Ti2BiNS2 [R-3m] | DFT (r2SCAN) | formation energy: -1.30 eV/atom
KN3 [R-3m] | DFT-PBEsol | formation energy: -0.21 eV/atom; vs measured: KN3 (I4/mcm): formation enthalpy = -1.7 kJ/mol, or -0.004405 eV/atom (298 K, tabulated standard enthalpy of formation)
MnMo4W3 [Im-3m] | DFT (r2SCAN) | formation energy: 0.04 eV/atom
mercury selenide [R-3] | DFT (r2SCAN) | formation energy: -0.20 eV/atom; vs measured: HgSe (F-43m): formation enthalpy = -10.35 kcal/mol (298 K)
Ag2ReBr6 [R-3] | r2SCAN+rVV10 | formation energy: -0.43 eV/atom
MgPd(CN)2 [R-3m] | DFT (r2SCAN) | formation energy: -0.17 eV/atom
YHTe [P-6m2] | r2SCAN+rVV10 | formation energy: -1.37 eV/atom
Mg4Sb2S [R3m] | DFT (r2SCAN) | formation energy: -0.73 eV/atom
potassium osmate [Amm2] | DFT (r2SCAN) | formation energy: -1.57 eV/atom
magnesium bromate [P-3] | DFT (r2SCAN) | formation energy: -0.50 eV/atom
V8Zr4N7 [Cmm2] | DFT-PBE | formation energy: -1.14 eV/atom
La5Si3 [I4/mcm] | DFT-PBEsol | formation energy: -0.64 eV/atom
Ga2LiGe [Fm-3m] | DFT (r2SCAN) | formation energy: 0.06 eV/atom
InCoLi2O4 [C2/m] | hybrid DFT (HSE06) | formation energy: -1.69 eV/atom
TiTl2F6 [P-3m1] | DFT (r2SCAN) | formation energy: -3.00 eV/atom
B-tantalum pentoxide | r2SCAN+U | formation energy: -3.20 eV/atom; vs measured: Ta2O5 (phase not stated): formation enthalpy = -489 kcal/mol (298 K)
WCoCsCl6 [Pmma] | r2SCAN+U+rVV10 | formation energy: -1.31 eV/atom
TiCr2CdO6 [R3] | r2SCAN+U | formation energy: -2.42 eV/atom
Ti3WAl2C2 [P3m1] | DFT (r2SCAN) | formation energy: -0.69 eV/atom
ScNdRb2Se4 [P-3m1] | r2SCAN+rVV10 | formation energy: -1.91 eV/atom
Zr2BTe [P63/mmc] | DFT-PBE | formation energy: -0.84 eV/atom
BeZrSi [P63/mmc] | DFT-PBE | formation energy: -0.75 eV/atom
bismuth chloride [P-31c] | r2SCAN+D4 | formation energy: -1.19 eV/atom; vs measured: BiCl3 (phase not stated): formation enthalpy = -379.1 kJ/mol (298 K)
AlNa3P2 [Ibam] | HSE06+D3 | formation energy: -0.62 eV/atom